Simulation summary

We ran HSE06 on Hf substituting for La in LaTaO4 in Cmc21 (1 in 4) (remark: doubtful: it includes the strain energy of another functional's geometry) and found that its substitutional energy is 1.9 eV. When a (11-20) slab of trigonal ordered Cs1.5Na0.5MoO4 in P-3m1, No. 164 (2 O termination above Cs3NaMo2O4) is calculated with r2SCAN, the surface energy per unit area is 0.2 J/m2. When Er2CdS4 spinel is calculated with vdW-DF-cx, the cell volume per atom is 24 Å³/atom. In the lab, Er2CdS4 (Fd-3m) shows a volume of 24.42 Å³/atom (diffraction). We ran r2SCAN+U+rVV10 shifted to the HSE06 gap on trigonal Mn2PdO6 in P-31m, No. 162 and found that its refractive index perpendicular to the c axis at 589 nm is 3.02 and its RI at 589 nm (along c) is 2.30.